First-principles data

Ti$_2$PdPtAl$_2$ (P$\bar{6}$m2) by r²SCAN -> volume per atom 15 A^3/atom
Ni4AlSi3 (R3) by r²SCAN -> volume per atom 11 A^3/atom
MnNiSe$_2$O$_8$ (P$\bar{3}$m1) by HSE06 (remark: not the ground state) -> volume per atom 13 A^3/atom
C54 titanium digermanide, +0.5% isotropic strain within the (010) plane by PET-OMAD-S (machine-learned potential) -> volume per atom 16 A^3/atom; vs expt.: unstrained TiGe2 (Fddd): volume = 15.97 Å³/atom (diffraction)
Nb$_9$W (P2$_1$/m) by r²SCAN -> volume per atom 18 A^3/atom
Mg$_2$ZnBi$_2$ (Ibam) by r²SCAN+rVV10 -> volume per atom 25 A^3/atom
Cu(OH)Cl (P2$_1$/c) by r²SCAN+rVV10 -> volume per atom 13 A^3/atom; vs expt.: volume = 12.85 Å³/atom (diffraction)
ε-tellurium tetraiodide, +1.2% isotropic strain within the (001) plane by r²SCAN+D3(BJ) -> volume per atom 43 A^3/atom